Calculated properties

compound & space group & case & theory & remark & result & expt. \\
\hline
barium chlorophosphate & #176 & - & r²SCAN & - & volume per atom 16.8 Å^3/atom & volume = 16.68 Å³/atom (diffraction) \\
Cl2 F2 Pd1 Rb2 & #25 & - & optB88-vdW & - & volume per atom 25.4 Å^3/atom & - \\
O6 U1 Y2 & #71 & - & r²SCAN & - & convex hull distance ΔE_hull 0.0 meV atom⁻¹; energy of cohesion 7.16 eV atom⁻¹; mass per unit volume 7.57 g/cc; ΔEf with SOC -3.767 eV atom⁻¹ & - \\
P4 Pd4 Zr3 & #121 & - & PET-OMAD-S (machine-learned potential) & - & volume per atom 16.9 Å^3/atom & - \\
Bi4 O11 Ta2 & #2 & H_i, growth conditions most conducive to defect formation & r2SCAN with HSE06 band edges & - & defect formation energy of the +1 charge state for EF at the valence band edge -1.83 eV; defect formation energy of the 0 charge state for EF at the valence band edge 1.70 eV; defect formation energy of the -1 charge state for EF at the valence band edge 4.52 eV & - \\
B2 O6 Ti1 Zn1 & #14 & N_O, 4e (0.48, 0.54, 0.76) & r2SCAN with HSE06 band edges & - & number of unpaired electrons in the +1 charge state 2; number of unpaired electrons in the 0 charge state 1; number of unpaired electrons in the -1 charge state 0.00 & - \\
Ge1 Ti1 Tm1 & #129 & - & r²SCAN & metallic, and in good metals electrons carry most of the heat & bulk/shear modulus ratio 1.56; longitudinal wave speed cL 4.79 km s⁻¹; speed of sound (transverse waves) 2.82 km s⁻¹; Debye-averaged speed of sound 3.13 km s⁻¹; Debye temp. 341 K; minimum lattice thermal conductivity κ_min 0.78 W/(m·K) & - \\
B1 Co6 Ta2(111) surface & #225 & d_slab = 4.2 Å & r²SCAN & - & DOS within ~0.2 eV of EF 0.795 states/eV per atom; electron spin polarization in an energy window around EF -75.28 %; maximum site-projected spin moment 0.997 Bohr magnetons & - \\
Am3 Ga1 Mn1 S7 & #173 & - & r²SCAN & - & manganese 3d occupation number per atom 5.3; occupied Mn 3d band centre relative to EF -3.13 eV; gallium 4s occupation number per atom 0.9; occupied Ga 4s band centre relative to EF -7.99 eV; gallium 4p occupation number per atom 1.6; americium 6d occupation number per atom 1.9 & - \\
Ga3 La1 Pd1 & #107 & - & SOGGA & - & lowest zone-centre optic mode frequency (negative when imaginary) 74.54 1/cm & - \\
P4 Ti1 W3 & #187 & - & r²SCAN & - & volume per atom 14.6 Å^3/atom & - \\
Ge1 Hg2 O4 & #70 & Li_Hg & r2SCAN+rVV10 with HSE06 band edges & further charges may be stable & acceptor level (0/-1) above Ev 0.85 eV; acceptor level (0/-1) below Ec 1.43 eV & - \\
F9 K3 Na1 Pd2 & #164 & - & r2SCAN shifted to the HSE06 gap & - & ordinary index no at 589 nm (E ⊥ c) 1.81; refractive index nc at 589 nm 2.37 & - \\
amorphous Si34.3Al3O42N20.7 & - & - & a learned potential & - & ρ_mass 2.591 g/cc; number of atoms per unit volume 77.791 atoms/nm³; mean cation co-ordination number 4.001 & - \\
Ba3 O9 Pt2 & #167 & - & r²SCAN & - & Ba root mean square displacement (1D RMSD) at 298 K 0.094 angstrom; Pt root mean square displacement (1D RMSD) at 298 K 0.072 angstrom; O root mean square displacement (1D RMSD) at 298 K 0.101 angstrom & - \\
Ca1 Cr1 F5(001) surface & #15 & terminated by half a layer of CaF, with F beneath & r2SCAN+U & - & Cr magnetic moment (topmost sites, within atomic spheres) 2.30 Bohr magnetons & - \\
Ga2AsP(100) [P-4m2] [zincblende (110)] deposited on SrSnO3(010) [Pnma], fit 4 & - & - & r2SCAN+rVV10 with HSE06 band edges & - & barrier height for holes going from the film to the substrate 2.54 eV; barrier height for electrons going from the substrate to the film 0.725 eV & - \\
Al1 As1 O6 Sn1 & #163 & - & r²SCAN & - & magnitude of the O quadrupole coupling constant 7.16 MHz; max. NQR freq. (O) 1.90 MHz & - \\
Co10 Mo1 Ta1 & #148 & - & GGA-PBEsol & - & net magnetic moment μ 0.81 μB per atom & - \\
Ag4 Cl8 Hg1 & #2 & - & r2SCAN+rVV10 & - & DOS at EF with SOC 0.42 per eV per atom & - \\
Co1 Cu1 In1 Sb1 & #10 & uniaxial strain ∥ [010]: +0.8% & MACE-MPA-0 (machine-learned potential) & - & volume per atom 18.1 Å^3/atom & - \\
orthorhombic MgGeN2 & Pna21 & (210) surface & r²SCAN & - & specific surface energy 2.01 J m⁻² & - \\
B3 La1 Mg1 O7 & #67 & - & HSE & - & calculated bandgap 6.10 eV & - \\
Ba2 Fe1 O6 Re1 & #139 & - & r2SCAN+U & - & dNN(Re–O) 1.91 angstrom; dNN(Fe–O) 2.05 angstrom; dNN(Ba–O) 2.86 angstrom & - \\
wurtzite beryllium telluride & - & - & GGA-PBEsol & - & lowest zone-centre optic mode frequency (negative when imaginary) 65.54 1/cm; average κL at room temperature 68.10 W/(m·K); phonon thermal conductivity perpendicular to the c-axis at room temperature 69.21 W/(m·K); κL,c(300 K) 65.87 W/(m·K); average lattice thermal conductivity of the isotopically pure crystal at room temperature 133.4 W/(m·K) & - \\
cubic boron arsenide & #216 & applied [110]–[001] shear of +1.8% & r²SCAN & - & lowest zone-centre optic mode frequency (negative when imaginary) 690.0 1/cm; average κL at room temperature 1388 W/(m·K); average lattice thermal conductivity of the isotopically pure crystal at room temperature 1628 W/(m·K) & unstrained BAs (F-43m): thermal conductivity = 1500 W/(m K) (295 K, nanosecond TDTR) \\
C2 Hf5 N4 V1 & #156 & C_i×, 48-atom simulation cell & r2SCAN+rVV10 & - & DOS within ~0.4 eV of EF 0.307 states/eV per atom & - \\
Li2O2 & Pnma & holes & HSE06+SOC & - & Seebeck coefficient at 900 K and a carrier concentration of 1e+18 cm⁻³ 810 uV/K; Seebeck coefficient at 900 K and a carrier concentration of 1e+19 cm⁻³ 612 uV/K; Seebeck coefficient at 900 K and a carrier concentration of 1e+20 cm⁻³ 414 uV/K; Seebeck coefficient at 900 K and a carrier concentration of 1e+21 cm⁻³ 223 uV/K & - \\
Mg4MnS5 & C2/m & - & r2SCAN and HSE06 & - & centre of the most intense infrared absorption band 232 1/cm; IIR of the strongest band 1031 km/mol; ΣI_IR 5569 km/mol; maximum polar-mode LO frequency ωLO 394 1/cm & - \\
germanium nitride & #220 & - & HSE & - & calculated bandgap 3.42 eV & - \\
largely disordered Cd on amorphous HfO2 with 7 O/nm² between them & - & - & r²SCAN & a learned potential made the glass; this method failed its lab check & metal gate effective work function 5.027 eV & - \\
MoCr5 & C2/m & - & PET-OMat-S (machine-learned potential) & - & E_f 0.05 eV atom⁻¹ & - \\